crystal & symmetry & system & method & remark & result & measured \\
\hline
Sc₆Ni₂Sn & Immm & - & r²SCAN & - & average Bader volume of Sc 15.2 Å3; average Bader volume of Ni 26.2 Å3; average Bader volume of Sn 40.6 Å3 & - \\
Na₃Dy₃SnSe₈ & R3̄m & - & HSE & 4f levels left out & calculated bandgap energy 0.8 eV & - \\
Sr₆Sc₂Al₄O₁₅ & C2 & Pr(Sr), Wyckoff site 2b, x = 0, y = 0.94, z = 0.5, growth conditions minimizing the defect formation energy & r2SCAN with HSE06 band edges & - & formation energy at the VBM for charge state +1 -4.16 eV; formation energy at the VBM for charge state -1 6.18 eV & - \\
CaLaON & P4/mmm & - & r2SCAN + SOC & The undoped crystal's own electrons and holes change the coefficient by 10 μV/K or more up to 10¹⁹ per cm³ at 600 K and up to 10²⁰ at 900 K, and the second set's often at heavier doping and lower temperature too. Those values, of which some even have their sign reversed, hang on the gap, and on giving electrons and holes the same relaxation time. r2SCAN usually makes a gap too narrow. HSE06 gives these bands a gap of 0.90 eV & σ_aa/τ at zero doping and T = 300 K 0.0068 ×10¹⁸ per Ω m s; σ_aa/τ at zero doping and T = 600 K 0.33 ×10¹⁸ per Ω m s; σ_aa/τ at zero doping and T = 900 K 1.6 ×10¹⁸ per Ω m s; intrinsic electrical conductivity in the c direction divided by the relaxation time at room temperature 0.0013 ×10¹⁸ per Ω m s; intrinsic electrical conductivity in the c direction divided by the relaxation time at 600 K 0.060 ×10¹⁸ per Ω m s; intrinsic electrical conductivity in the c direction divided by the relaxation time at 900 K 0.32 ×10¹⁸ per Ω m s & - \\
Nb₃Si₂ (110)/CaSb₂O₆ (101̄1) & - & - & r2SCAN+rVV10 & this method failed a lab check: work of separation & separation work 3.46 J m-2 & - \\
MoRh2Al8 & Immm & - & r²SCAN & - & lightness (L*) 72; a* 0.00; b* (CIELAB color) -1; CIE 1976 a,b chroma 1 & - \\
Sr₄AsBr₅ & C2/m & - & r2SCAN+rVV10 & - & arsenic electric field gradient (V_zz) 1.59 ×10²¹ V/m²; quadrupole asymmetry parameter for arsenic 0.22; modulus of the arsenic nuclear quadrupole coupling e²Qq/h 12.0 MHz; highest pure quadrupole resonance frequency of arsenic 6.03 MHz & - \\
CdSe & P6₃mc & In(Cd), 2b site (1/3, 2/3, 0.25), under the growth conditions most favorable for the defect & r2SCAN+rVV10 with HSE06 band edges & - & formation energy at the VBM for charge state +1 -1.24 eV; formation energy at the VBM for charge state 0 0.30 eV & - \\
rock-salt CdS(100) slab & Fm3̄m & top layer CdS, then CdS, from the bulk band edges & r²SCAN & - & E_vac − E_CBM 4.7 eV & CdS (P63mc): surface electron affinity = 4.8 eV (single crystal, photoemission) \\
RbVS3 & Cmc21 & - & r2SCAN+rVV10 shifted to the HSE06 gap & - & refractive index for 589 nm light polarised parallel to the a-axis 3.18; refractive index along the b axis at 589 nm 3.52; c-axis refractive index at 589 nm 5.02 & - \\
Pd₂OCl₂ & I4₁/amd & - & r²SCAN & - & shear modulus of elasticity 13.2 GPa; tensile modulus 36.7 GPa; Poisson coefficient 0.39; density ρ 4.97 g cm⁻³; bulk modulus −V(∂P/∂V) 54.4 GPa; elastic anisotropy (universal index) 3.2 & - \\
In₂AlN₃ & Cmc2₁ & Vac(N), Wyckoff position 8b at (0.15, 0.18, 0.6) & r2SCAN with HSE06 band edges & - & number of unpaired electrons (q = +3) 0.00; number of unpaired electrons (q = +2) 1; number of unpaired electrons (q = +1) 0.00 & - \\
Ca₃Cu₇Ge₄ & Imm2 & - & r²SCAN & - & Fermi-level DOS projected onto Ca 3d orbitals (per eV per Ca atom) 0.26; Fermi-level DOS projected onto Cu 3d orbitals (per eV per Cu atom) 0.095; Fermi-level DOS projected onto Ge 4s orbitals (per eV per Ge atom) 0.026; Fermi-level DOS projected onto Ge 4p orbitals (per eV per Ge atom) 0.33 & - \\
C₁₈H₁₀Cd₂N₄O₁₂ & C2/m & - & r2SCAN+rVV10 & - & hole effective mass along the b axis 8.1 m₀; effective hole mass along a direction tilted 18° from the normal to the a–b plane 15 m₀; effective mass of holes at 18° to the a-axis 38 m₀ & - \\
Tl₂Cu₂Hf₃Se₈ & C2/m & - & r2SCAN+rVV10 & - & hole effective mass along the b axis 0.23 m₀; effective hole mass along a direction tilted 6° from the normal to the a–b plane 0.70 m₀ & - \\
Pt₂HfS₄ & I4₁/a & - & r2SCAN+rVV10 & - & net magnetic moment μ 0.0 Bohr magnetons per atom & - \\